Task: estimate the r²SCAN+rVV10 result for rock-salt ZrN (Fm3̄m, No. 225).
Answer: mass density 7.29 g cm⁻³, atomization energy per atom 7.41 eV atom⁻¹ and total DOS at the Fermi energy 0.32 per eV per atom
In experiments on it, the density is 7.09 g/cm³ (fcc) and the cohesive energy is 7.52 eV per atom (NaCl type).

Q: What does r²SCAN+rVV10 give for Cs2LiAgPo2 (Pmma)?
A: The net magnetic moment μ is 0.00 μ_B/atom.

Q: What does DFT (LDA) give for Ca₆As₂PI₃ (C2/m, No. 12) (remark: doubtful)?
A: The electron effective mass m* is 0.42 m_e.

Q: What does DFT-PBEsol give for a neutral N vacancy (next to 3 Si) in Ge3Si3N8 (R3) (28-atom cell)?
A: The net spin magnetic moment per cell is 1 Bohr magnetons and the largest atomic spin magnetic moment is 0.097 Bohr magnetons.

Q: What does DFT-r2SCAN give for Li₁₅Mg₆Cu₁₅Sb₄ (P3̄m1, No. 164)?
A: The mass density is 4.42 g cm⁻³, the decomposition energy (negative if stable) is 22 meV atom⁻¹, the atomization energy per atom is 2.90 eV atom⁻¹ and the total DOS at the Fermi energy is 0.23 per eV per atom.

Task: estimate the DFT-r2SCAN result for 4Hb-TaSe₂.
Answer: average volume per atom 23.1 Å³ per atom
When TaSe2 (P63/mmc) is measured, the volume is 21.75 Å³/atom (diffraction).

Task: estimate the DFT-r2SCAN result for K₂AgBiCl₆ (Fm3̄m, No. 225).
Answer: average volume per atom 30.6 Å³ per atom

Q: What does DFT-r2SCAN give for VZr₂CN₂ (P3m1, No. 156)?
A: The electronic DOS in a window of about ±0.2 eV centered on the Fermi energy is 0.394 states/eV per atom.

Q: What does revTPSS give for niningerite (MgS) (at 15 GPa)?
A: The direction-averaged hole mass m_h (harmonic mean) is 0.496 m_e.

Task: estimate the DFT-HSE06 result for ZrRhAs (F4̄3m, No. 216).
Answer: calculated minimum direct energy gap 1.99 eV

Q: What does DFT-PBE give for CuWO₄ (P1̄, No. 2) (+1% uniaxial strain along [010], other dimensions held)?
A: The mean distance to the closest neighbouring atom is 1.872 Å, the distance from oxygen to the closest atom in its first coordination shell is 1.795 Å and the distance from oxygen to the furthest atom in its first coordination sphere is 2.045 Å.

Task: estimate the DFT-PBEsol result for fluorite-type SrCl₂ (Fm3̄m, No. 225) (-1% biaxial strain in the (110) plane).
Answer: lowest optical phonon frequency at Γ (imaginary shown as negative) 140.3 cm-1, lattice thermal conductivity at 300 K, averaged over x, y and z 3.002 W/m·K and average κ_L at 300 K (isotopically pure) 3.026 W/m·K
When unstrained SrCl2 (Fm-3m) is measured, the thermal conductivity is 2.11 W/(m K) (ceramic, 300 K, hot-pressed, impure, corrected for 3 vol% TiO2 opacifier).

Task: estimate the DFT-HSE06 result for SbSeBr (F4̄3m, No. 216).
Answer: calculated minimum direct energy gap 2.06 eV

Task: estimate the DFT-r2SCAN result for SrPd2H3 (Immm).
Answer: average volume per atom 11.8 Å³ per atom

Q: What does DFT-PBEsol give for fergusonite LaNbO₄?
A: The E_form is -3.26 eV atom⁻¹.

Q: What does DFT-PBEsol give for LiBaF₃ (Pm3̄m, No. 221) (at 6 GPa)?
A: The average volume per atom is 11.6 Å³ per atom.

Q: What does DFT-PBEsol give for YSc₃B₂ (P6/mmm, No. 191)?
A: The E_form is -0.13 eV atom⁻¹.

Q: What does PBE against the same mixture give for LiPd2Si (Fm-3m) (compare: mixture)?
A: The PBE energy relative to the mixture of competing phases is -30 meV atom⁻¹.

Task: estimate the DFT-PBE result for HgSiO3 (C2/m).
Answer: direction-averaged hole mass m_h (harmonic mean) 1.411 m_e

Q: What does rev-vdW-DF2 give for AuGaCl4 (C2/m)?
A: The mass density is 3.98 g cm⁻³ and the decomposition energy (negative if stable) is 32 meV atom⁻¹.

Q: What does DFT-PBEsol give for rock-salt SrO (at 9 GPa)?
A: The average volume per atom is 15.6 Å³ per atom.
As measured, SrO (Fm-3m) at ambient pressure has a volume of 17.18 Å³/atom (diffraction).

Task: estimate the DFT-PBE result for CsVO2Se (Cmc21).
Answer: mass density 3.03 g cm⁻³, decomposition energy (negative if stable) 80 meV atom⁻¹ and atomization energy per atom 4.80 eV atom⁻¹

Task: estimate the r²SCAN+rVV10 result for CsCd3AuTe4 (C222).
Answer: mass density 6.16 g cm⁻³, decomposition energy (negative if stable) 8 meV atom⁻¹ and atomization energy per atom 2.67 eV atom⁻¹

Task: estimate the r²SCAN+rVV10 result for BaHPO4·H2O (P1).
Answer: mass density 3.76 g cm⁻³ and atomization energy per atom 4.84 eV atom⁻¹

Q: What does DFT-HSE06 give for Hg₃Te₂O₄F₄ (P1̄, No. 2)?
A: The calculated minimum direct energy gap is 4.25 eV, the calculated E_g^SOC is 4.22 eV, the mass density is 5.98 g cm⁻³ and the decomposition energy (negative if stable) is -7 meV atom⁻¹.

Task: estimate the DFT-PBE result for rhombohedral CdTiO₃.
Answer: calculated band gap 2.96 eV
In the lab, CdTiO3 (R-3) shows a band gap of 3.98 eV (film, 125.07 nm, UV-Vis transmission).

Q: What does rev-vdW-DF2 give for the (010) surface of TiNbSi2 (Immm) (6.7 Å film)?
A: The work function Φ is 4.09 eV.

Q: What does PET-OMat-S (machine-learned potential) give for Al₂NP (P3m1, No. 156) (+2.25% shear strain between [0001] and [1-100])?
A: The lowest optical phonon frequency at Γ (imaginary shown as negative) is 146.1 cm-1.

Task: estimate the DFT-HSE06 result for Th(AsO₄)Cl (P4/nmm, No. 129).
Answer: calculated minimum direct energy gap 6.54 eV

Task: estimate the HSEsol result for KAuTe₂ (C2/m, No. 12).
Answer: calculated band gap 1.13 eV

Q: What does DFT-PBEsol give for hexagonal diamond Si?
A: The polycrystalline shear modulus in the Voigt-Reuss-Hill approximation is 60.68 GPa, the E_VRH is 149.8 GPa, the single-crystal elastic constant C11 is 185.7 GPa, the single-crystal elastic constant C12 is 54.00 GPa and the single-crystal elastic constant C13 is 38.79 GPa.
In the lab, Si (Fd-3m) shows a shear modulus of 64.1 GPa. In the lab, Si (phase not stated) shows a Young's modulus of 164 GPa (polycrystal, indentation modulus, as-grown fluidized-bed granules, nanoindentation).

Task: estimate the WC result for NaCl-type NaBr (+2% uniaxial strain along [001]).
Answer: total energy per atom referenced to zero strain 1.199 meV atom⁻¹ and uniaxial normal stress (compression negative) 0.723 GPa